Computed values

Crystal & Symmetry & Case & measured & Theory & Remark & Calculated bandgap energy [eV] \\
\hline
Ce1 Li1 Se1 Te1 & R3m & - & - & HSE & - & 2.13 \\
Al1 B1 In1 P3 & Cm & - & - & GGA-PBEsol & - & 0.47 \\
La1 O4 Pd2 & I4$_{1}$/a & - & - & HSE & - & 0.00 \\
Au1 Cu3 & I4/mmm & - & Au1 Cu3 (phase not stated): band gap = 0 eV (metallic, no gap) & HSE & - & 0.00 \\
double perovskite Sr$_{2}$YTaO$_{6}$ & - & - & band gap = 4.7 eV (powder, diffuse reflectance) & evGW0 & - & 6.45 \\
Se1 Te5 Y4 & C2/m & - & - & HSE & doubtful & 0.31 \\
RaLa2Cr2O7 & I4/mmm & - & - & HSE & - & 3.89 \\
Al1 Bi1 In1 O6 Sb1 & R3 & under 2 GPa & - & AM05 & - & 2.98 \\